First-principles data

As measured, Pb4Ga4GeS12 (P-421c) has a band gap of 2.28 eV (optical absorption edge). When Pb4Ga4GeS12 (space group P-421c) (on the r2SCAN structure) is calculated with DD-r2SCANH with spin-orbit coupling, the theoretical band gap is 3.13 eV.
We ran r2SCAN+D4 on AsSe2 (space group C2) and found that its theoretical band gap is 1.33 eV.
We ran GW (G0W0@HSE06) on LiHfPtGa (space group F-43m) and found that its theoretical band gap is 1.94 eV.
When In2Ti3S6 (space group P-1) is calculated with HSE06, the theoretical band gap is 0.54 eV.
We ran HSE06 on CuRhSe2 (space group P21/m) and found that its theoretical band gap is 0.81 eV.
When K3Tm2BiTe6 (space group C2/m) is calculated with HSE06 (remark: 4f levels left out), the theoretical band gap is 2.75 eV.
We ran r2SCAN+U+rVV10 on Co2PuBr8 (space group C2/m) and found that its theoretical band gap is 0.38 eV.
We ran HSE06 on HgGa2TeS3 (space group P1) and found that its theoretical band gap is 2.12 eV.
When Sr2CaReO6 (space group P21/c) is calculated with r2SCAN, the theoretical band gap is 0.00 eV.
We ran HSE03 on LaPt4 (space group I4/mmm) and found that its theoretical band gap is 0.00 eV.
We ran PBEsol on Co3PtAl2 (space group Cm) and found that its theoretical band gap is 0.00 eV.
When LaNiB (space group Cmce) is calculated with r2SCAN, the theoretical band gap is 0.00 eV.
We ran HSE06 on La4AuBr5 (space group C2/m) and found that its theoretical band gap is 0.00 eV.
When Cu2InGaSe4 (space group I-42m) is calculated with r2SCAN+D3(BJ)-ATM, the theoretical band gap is 0.16 eV.
When MnCo4Ni8 (space group C2/m) is calculated with r2SCAN, the theoretical band gap is 0.00 eV.
We ran HSE06 on K2Mg2TeO6 (space group C2/m) and found that its theoretical band gap is 4.96 eV.
When AgCuIn2 (space group Amm2) is calculated with WC, the theoretical band gap is 0.00 eV.
When MnIrGa2 (space group I4/mmm) is calculated with r2SCAN, the theoretical band gap is 0.00 eV.
We ran HSE06 on Ba7Rh(BO3)6 (space group R-3) and found that its theoretical band gap is 1.76 eV.
When Y2Fe4Si3Ge (space group Amm2) is calculated with LDA, the theoretical band gap is 0.00 eV.
When AgSBr (space group C2/m) is calculated with HSE06, the theoretical band gap is 0.00 eV.
When CaCoSb2 (space group P4/nmm) (at 4 gigapascals) is calculated with PBEsol+DMFT, the theoretical band gap is 0.00 eV.
When Au18Al17PS36 (space group P-3m1) is calculated with B3LYP, the theoretical band gap is 2.54 eV.
We ran GW (G0W0@PBE) on N3Cl (space group Cmc21) (at 8 gigapascals) and found that its theoretical band gap is 4.44 eV.